Bi4RuBr2 in C2/m / r2SCAN+rVV10 shifted to the HSE06 gap / refractive index at 589 nm at 23° to the c axis: 3.90 / refractive index for 589 nm light polarised at an angle of 63° to the a-axis: 4.18 / refractive index along the b axis at 589 nm: 4.21
Tl2SnI4 in Cmmm / r2SCAN+rVV10 shifted to the HSE06 gap / refractive index along the a axis at 589 nm: 2.56 / refractive index along the b axis at 589 nm: 2.54 / refractive index at 589 nm for light polarized along c: 2.58
IrAg3F7 in Cm / r2SCAN shifted to the HSE06 gap / refractive index at 589 nm for light polarized along c: 1.96 / refractive index along the b axis at 589 nm: 2.24 / index of refraction for 589 nm light polarized perpendicular to the bc-plane: 2.45
PuH2I3 in P-1 / r2SCAN+rVV10 shifted to the HSE06 gap / refractive index at 589 nm at 39° to the c axis: 1.89 / RI at 589 nm (vibration direction 48° from b): 1.91 / refractive index for 589 nm light polarised at an angle of 3° to the a-axis: 2.14
Cu2MgRh4S8 in R-3m / r2SCAN shifted to the HSE06 gap / n(E ⊥ c) at 589 nm: 4.16 / refractive index at 589 nm for light polarized along c: 4.72
SnAc2I2 in R-3m / r2SCAN+rVV10 shifted to the HSE06 gap / n(E ⊥ c) at 589 nm: 2.72 / refractive index at 589 nm for light polarized along c: 3.37
Cs2Rb4BiSb in P-6m2 / r2SCAN+rVV10 shifted to the HSE06 gap / n(E ⊥ c) at 589 nm: 2.49 / refractive index at 589 nm for light polarized along c: 3.16
CaZn2Br6·6H2O in C2/m / r2SCAN+rVV10 shifted to the HSE06 gap / refractive index at 589 nm at 14° to the c axis: 1.69 / refractive index along the b axis at 589 nm: 1.72 / refractive index for 589 nm light polarised at an angle of 37° to the a-axis: 1.73
RbPSe2S in Immm / r2SCAN+rVV10 shifted to the HSE06 gap / refractive index along the a axis at 589 nm: 2.67 / refractive index along the b axis at 589 nm: 2.13 / refractive index at 589 nm for light polarized along c: 2.41
RaNH in I4mm / r2SCAN shifted to the HSE06 gap / n(E ⊥ c) at 589 nm: 2.30 / refractive index at 589 nm for light polarized along c: 2.13
EuOHAt in Pnma / r2SCAN shifted to the HSE06 gap / refractive index along the a axis at 589 nm: 2.12 / refractive index along the b axis at 589 nm: 2.16 / refractive index at 589 nm for light polarized along c: 2.10
La9In5S21 in R3 / r2SCAN shifted to the HSE06 gap / n(E ⊥ c) at 589 nm: 2.68 / refractive index at 589 nm for light polarized along c: 2.67
Sm2PmK3O6 in C2/m / r2SCAN shifted to the HSE06 gap / n(589 nm, E ⊥ ab): 1.80 / refractive index along the a axis at 589 nm: 1.89 / refractive index along the b axis at 589 nm: 1.89
BiPbSr2P in P21/m / r2SCAN shifted to the HSE06 gap + spin-orbit coupling / refractive index along the b axis at 589 nm: 1.74 / refractive index at 589 nm at 23° to the c axis: 3.21 / refractive index for 589 nm light polarised at an angle of 10° to the a-axis: 3.86
C11H8BrNO3 in P-1 / r2SCAN+rVV10 shifted to the HSE06 gap / refractive index for 589 nm light polarised at an angle of 42° to the a-axis: 1.56 / refractive index at 589 nm at 38° to the c axis: 1.82 / RI at 589 nm (vibration direction 9° from b): 2.84
HfUNa2N4 in P2/m / r2SCAN shifted to the HSE06 gap / refractive index at 589 nm for light polarized nearly perpendicular to the ab plane: 2.30 / refractive index along the b axis at 589 nm: 2.86 / refractive index for 589 nm light polarised at an angle of 3° to the a-axis: 3.03
C10H8CoN8O2 in P-1 / r2SCAN+rVV10 shifted to the HSE06 gap / refractive index for 589 nm light polarised at an angle of 34° to the a-axis: 1.66 / RI at 589 nm (vibration direction 39° from b): 1.79 / refractive index at 589 nm at 29° to the c axis: 2.27
MnBiLi3O6 in C2 / r2SCAN+U shifted to the HSE06 gap / n(589 nm, E ⊥ ab): 2.06 / refractive index along the a axis at 589 nm: 2.30 / refractive index along the b axis at 589 nm: 2.34
Rb6CaI8 in R-3 / r2SCAN+rVV10 shifted to the HSE06 gap / n(E ⊥ c) at 589 nm: 1.81 / refractive index at 589 nm for light polarized along c: 1.80
HfAgCsSe3 in P21/m / r2SCAN+rVV10 shifted to the HSE06 gap / refractive index for 589 nm light polarised at an angle of 19° to the a-axis: 2.63 / refractive index at 589 nm at 42° to the c axis: 2.98 / refractive index along the b axis at 589 nm: 3.06
Tl6AtBr5 in C2/m / r2SCAN+rVV10 shifted to the HSE06 gap / refractive index for 589 nm light polarised at an angle of 38° to the a-axis: 2.45 / refractive index at 589 nm at 18° to the c axis: 2.46 / refractive index along the b axis at 589 nm: 2.47
KN5 (potassium pentazolate) in Pnma / r2SCAN shifted to the HSE06 gap / refractive index along the a axis at 589 nm: 1.50 / refractive index along the b axis at 589 nm: 1.68 / refractive index at 589 nm for light polarized along c: 1.62
GaS (gallium(II) sulfide) in C2/m / r2SCAN+rVV10 shifted to the HSE06 gap / refractive index at 589 nm at 34° to the c axis: 2.62 / refractive index along the b axis at 589 nm: 2.62 / refractive index for 589 nm light polarised at an angle of 48° to the a-axis: 2.71; vs experimental value: GaS (beta, hexagonal layered, P63/mmc): refractive index = 2.65 (single crystal, at 1000 nm, in the basal plane, 300 K, optical transmission and reflection)
C8H7CoNO5 in P-1 / r2SCAN+rVV10 shifted to the HSE06 gap / RI at 589 nm (vibration direction 27° from b): 1.56 / refractive index for 589 nm light polarised at an angle of 34° to the a-axis: 1.93 / refractive index at 589 nm at 35° to the c axis: 1.96
ThCmO4 in I41/amd / r2SCAN shifted to the HSE06 gap / n(E ⊥ c) at 589 nm: 2.62 / refractive index at 589 nm for light polarized along c: 2.37
Na2KRbSe2 in P4mm / r2SCAN+rVV10 shifted to the HSE06 gap / n(E ⊥ c) at 589 nm: 2.01 / refractive index at 589 nm for light polarized along c: 2.04
Ba7IrB6O18 in R-3 / r2SCAN shifted to the HSE06 gap / n(E ⊥ c) at 589 nm: 1.86 / refractive index at 589 nm for light polarized along c: 1.89
PuYNa2S4 in P2/m / r2SCAN shifted to the HSE06 gap / refractive index at 589 nm for light polarized nearly perpendicular to the ab plane: 2.20 / refractive index for 589 nm light polarised at an angle of 4° to the a-axis: 2.47 / refractive index along the b axis at 589 nm: 2.52